First-principles data

According to LDA, Ba2GdInTe5 (space group Cmc21) has an atomic volume of 33.9 Å³ per atom. Experiment gives it a volume of 35.32 Å³/atom (153 K, diffraction).

According to LDA, InGaSSe2 (space group Cc) has an atomic volume of 28.9 Å³ per atom.

At the r²SCAN level, Sr2Pt3In4 (space group P-62m) shows an atomic volume of 23.7 Å³ per atom.

According to r²SCAN, K4TlY3O8 (space group R-3m) has an atomic volume of 16.0 Å³ per atom.

According to vdW-DF-C09, Zr2NbN3 (space group Immm) has an atomic volume of 11.5 Å³ per atom.

According to PET-OMat-S (machine-learned potential), Ca2H3Br (space group P-3m1) (-0.8% [0001] uniaxial strain) has an atomic volume of 15.2 Å³ per atom.

At the r²SCAN level, AgIn2 (space group Fm-3m) shows an atomic volume of 24.2 Å³ per atom. In the lab, AgIn2 (I4/mcm) shows a volume of 22.17 Å³/atom (diffraction).

According to r²SCAN, caesium monofluorophosphate (Cs2PO3F) (space group Pnma) has an atomic volume of 20.9 Å³ per atom. In experiments on it, the volume is 20.65 Å³/atom (100 K, diffraction).

At the r²SCAN level, Nb3Rh (space group Pm-3n) shows an atomic volume of 17.0 Å³ per atom. In experiments on it, the volume is 16.73 Å³/atom (diffraction).

According to r2SCAN+rVV10, TlFeTe2 (space group I-42d) has an atomic volume of 32.2 Å³ per atom.

According to r2SCAN+rVV10, Na2PbNpBr8 (space group P2/m) has an atomic volume of 33.1 Å³ per atom.

According to GGA-PBEsol, Y4Bi3Te (space group I4/mmm) has an atomic volume of 29.8 Å³ per atom.

According to r²SCAN, Na (space group P63/mmc) has an atomic volume of 37.7 Å³ per atom. In experiments on it, the volume is 37.81 Å³/atom (5 K, diffraction).

According to optB88-vdW, CdGaSbTe (space group R3m) (biaxially strained by +0.75% in the (0001) plane) has an atomic volume of 33.9 Å³ per atom.

At the r²SCAN level, V3Fe5Zn2 (space group R-3m) shows an atomic volume of 12.7 Å³ per atom.

At the r²SCAN level, Zn3Mn2O5 (space group Cmc2_1) shows an atomic volume of 12.3 Å³ per atom.

According to r²SCAN, La4Ni3PdZn2 (space group Cm) has an atomic volume of 21.0 Å³ per atom.

At the r2SCAN+U+rVV10 level, Al2CrCl8 (space group Pca2_1) shows an atomic volume of 25.5 Å³ per atom.

According to r²SCAN, PbSc2O2 (space group I4/mmm) has an atomic volume of 17.5 Å³ per atom.

At the r2SCAN+D3(BJ) level, TaMo3S4Te4 (space group Pm) shows an atomic volume of 22.2 Å³ per atom.

According to HSE, Al3GeN (space group Pm-3m) (at p = 12 GPa) has an atomic volume of 12.7 Å³ per atom.

At the r²SCAN level, Sr4HgAl6O14 (space group P4_2/mnm) shows an atomic volume of 17.0 Å³ per atom.

According to GGA-PBEsol, Pd2NiSi4 (space group C2/m) has an atomic volume of 14.6 Å³ per atom.

At the r²SCAN level, LaSeS (space group P4bm) shows an atomic volume of 24.6 Å³ per atom.

At the r²SCAN level, In3Sc2N5 (space group C2/m) (+2% uniaxial strain along [001]) shows an atomic volume of 12.4 Å³ per atom.

At the r²SCAN level, TiAl2 (space group P2_1/m) shows an atomic volume of 16.0 Å³ per atom. Experiment gives TiAl2 (Cmmm) a volume of 16.09 Å³/atom (diffraction).

At the r²SCAN level, Ca4AlSi3 (space group Pmm2) shows an atomic volume of 24.9 Å³ per atom.

According to MS-PBEl, CaPdCuGe2 (space group I-4m2) has an atomic volume of 18.3 Å³ per atom.

According to PET-OMAD-S (machine-learned potential), BaPt3Cu2 (space group P6/mmm) (+1.2% [0001] uniaxial strain) has an atomic volume of 17.7 Å³ per atom.

According to r²SCAN, HoGa3 (space group Pm-3m) has an atomic volume of 18.7 Å³ per atom. As measured, it has a volume of 18.87 Å³/atom (diffraction).

According to r2SCAN+rVV10, Zr2Pt2Se7Te (space group P3m1) has an atomic volume of 24.1 Å³ per atom.

At the HISS level, B2 CoGa (at p = 10 GPa) shows an atomic volume of 10.7 Å³ per atom. Experiment gives CoGa (Pm-3m) at ambient pressure a volume of 11.98 Å³/atom (diffraction).